First-principles data

ferroelectric sodium nitrite, +1% biaxial strain in the (010) plane / PBEsol (remark: without LO-TO splitting) / highest phonon wavenumber at q = 0 (without LO–TO splitting): 1341 cm⁻¹; vs measured: unstrained NaNO2 (ferroelectric, Imm2): highest zone-centre phonon = 1320 cm⁻¹ (298 K, nu1 internal mode, A1; only TO frequencies listed)
rhombohedral TaVMoC$_{2}$ (R3m, No. 160) / PBEsol (remark: without LO-TO splitting) / highest phonon wavenumber at q = 0 (without LO–TO splitting): 676 cm⁻¹
YCu2In (Fm-3m), on the lattice of YAg2In / LDA (remark: without LO-TO splitting) / highest phonon wavenumber at q = 0 (without LO–TO splitting): 148 cm⁻¹
Ag2InNbO5 (P4mm) / CHGNet 0.3.0 (machine-learned potential) (remark: without LO-TO splitting) / highest phonon wavenumber at q = 0 (without LO–TO splitting): 840 cm⁻¹
B2 AuZn (Pm-3m), at 5 GPa / r2SCAN (remark: without LO-TO splitting) / highest phonon wavenumber at q = 0 (without LO–TO splitting): 151 cm⁻¹
rhombohedral KO$_{3}$Br (R3m, No. 160) / PET-OMAD-S (machine-learned potential) (remark: without LO-TO splitting) / highest phonon wavenumber at q = 0 (without LO–TO splitting): 765 cm⁻¹
tetragonal NbCo$_{2}$Al (P4/mmm, No. 123) / SevenNet-0 (machine-learned potential) (remark: without LO-TO splitting) / highest phonon wavenumber at q = 0 (without LO–TO splitting): 272 cm⁻¹
tetragonal TiWGe$_{2}$ (P4mm, No. 99) / PET-MAD-S 1.6 (machine-learned potential) (remark: without LO-TO splitting) / highest phonon wavenumber at q = 0 (without LO–TO splitting): 346 cm⁻¹
cubic Li$_{3}$Sb (trilithium antimonide) (Fm$\bar{3}$m, No. 225), +1% uniaxial strain along [111] / PBEsol (remark: without LO-TO splitting) / highest phonon wavenumber at q = 0 (without LO–TO splitting): 344 cm⁻¹
RhO(OH) (Pmn21) / r2SCAN (remark: without LO-TO splitting) / highest phonon wavenumber at q = 0 (without LO–TO splitting): 1819 cm⁻¹
KVBr6 (R-3) / r²SCAN+rVV10 (remark: without LO-TO splitting) / highest phonon wavenumber at q = 0 (without LO–TO splitting): 212 cm⁻¹
trigonal Ga$_{2}$AlPAs$_{2}$ (P3m1, No. 156), +2.4% uniaxial strain along [0001] / PBE (remark: without LO-TO splitting) / highest phonon wavenumber at q = 0 (without LO–TO splitting): 395 cm⁻¹
fluorite-type strontium difluoride / PET-OMAD-S (machine-learned potential) (remark: without LO-TO splitting) / highest phonon wavenumber at q = 0 (without LO–TO splitting): 280 cm⁻¹; vs measured: highest zone-centre phonon = 383 cm⁻¹ (fluorite, 300 K)
tetragonal TiMo$_{2}$ (I4/mmm, No. 139) / PBE (remark: without LO-TO splitting) / highest phonon wavenumber at q = 0 (without LO–TO splitting): 259 cm⁻¹
hexagonal AuAg$_{2}$In (P$\bar{6}$m2, No. 187) / r2SCAN (remark: without LO-TO splitting) / highest phonon wavenumber at q = 0 (without LO–TO splitting): 159 cm⁻¹
monoclinic ZrVO$_{3}$(PO$_{4}$) (P2$_{1}$/c, No. 14) / r2SCAN (remark: without LO-TO splitting) / highest phonon wavenumber at q = 0 (without LO–TO splitting): 1183 cm⁻¹
TiAgCuAl (P4mm) / SevenNet-0 (machine-learned potential) (remark: doubtful: it relaxed to a cell whose proportions differ from the given one's by over 8%; without LO-TO splitting) / highest phonon wavenumber at q = 0 (without LO–TO splitting): 332 cm⁻¹
hexagonal KNbO$_{2}$ (P6$_{3}$/mmc, No. 194) / PBEsol (remark: without LO-TO splitting) / highest phonon wavenumber at q = 0 (without LO–TO splitting): 661 cm⁻¹
trigonal AgCuAl (P3m1, No. 156) / PET-OMAD-S (machine-learned potential) (remark: without LO-TO splitting) / highest phonon wavenumber at q = 0 (without LO–TO splitting): 344 cm⁻¹
tetragonal CsBiTi$_{2}$O$_{6}$ (P4/mmm, No. 123) / r²SCAN+rVV10 (remark: without LO-TO splitting) / highest phonon wavenumber at q = 0 (without LO–TO splitting): 1009 cm⁻¹
tetragonal Hf$_{2}$ZrTiN$_{4}$ (P4mm, No. 99) / PBEsol (remark: without LO-TO splitting) / highest phonon wavenumber at q = 0 (without LO–TO splitting): 647 cm⁻¹
L12 TiPd$_{3}$ / PBE (remark: without LO-TO splitting) / highest phonon wavenumber at q = 0 (without LO–TO splitting): 206 cm⁻¹
otavite (cadmium(II) carbonate), at 3 GPa / PBEsol (remark: without LO-TO splitting) / highest phonon wavenumber at q = 0 (without LO–TO splitting): 1407 cm⁻¹; vs measured: CdCO3 (R-3c) at ambient pressure: highest zone-centre phonon = 1393 cm⁻¹ (powder, Raman at ambient conditions)
rhombohedral Pb$_{5}$I$_{2}$F$_{8}$ (R3m, No. 160) / r²SCAN+rVV10 (remark: without LO-TO splitting) / highest phonon wavenumber at q = 0 (without LO–TO splitting): 387 cm⁻¹
orthorhombic InI (indium monoiodide) (Cmcm, No. 63) / PBEsol (remark: without LO-TO splitting) / highest phonon wavenumber at q = 0 (without LO–TO splitting): 88 cm⁻¹
cubic HfNiGe (F$\bar{4}$3m, No. 216) / PET-OMat-S (machine-learned potential) (remark: without LO-TO splitting) / highest phonon wavenumber at q = 0 (without LO–TO splitting): 237 cm⁻¹
trigonal TiRu$_{3}$Al$_{2}$ (P$\bar{3}$m1, No. 164) / PBEsol (remark: without LO-TO splitting) / highest phonon wavenumber at q = 0 (without LO–TO splitting): 350 cm⁻¹
cubic potassium silicofluoride / PBEsol (remark: without LO-TO splitting) / highest phonon wavenumber at q = 0 (without LO–TO splitting): 717 cm⁻¹; vs measured: highest zone-centre phonon = 740 cm⁻¹ (powder, infrared absorption in Nujol mull)
InSb(P2O7)2 (Pna21) / r²SCAN+rVV10 (remark: without LO-TO splitting) / highest phonon wavenumber at q = 0 (without LO–TO splitting): 1299 cm⁻¹
hexagonal Hf$_{3}$MoN$_{4}$ (P$\bar{6}$m2, No. 187) / SevenNet-0 (machine-learned potential) (remark: without LO-TO splitting) / highest phonon wavenumber at q = 0 (without LO–TO splitting): 667 cm⁻¹
monoclinic Bi$_{2}$InS$_{4}$I (C2/m, No. 12) / r²SCAN+rVV10 (remark: without LO-TO splitting) / highest phonon wavenumber at q = 0 (without LO–TO splitting): 287 cm⁻¹
cubic KNa$_{3}$Cl$_{4}$ (Pm$\bar{3}$m, No. 221) / r²SCAN+rVV10 (remark: without LO-TO splitting) / highest phonon wavenumber at q = 0 (without LO–TO splitting): 259 cm⁻¹